The ionization energy is 5.97 eV for americium, 21.56 eV for neon, 14.00 eV for krypton, 12.13 eV for xenon, 9.01 eV for tellurium, 8.44 eV for osmium, 9.23 eV for gold, 7.55 eV for tantalum, 6.28 eV for Cf and 6.75 eV for vanadium.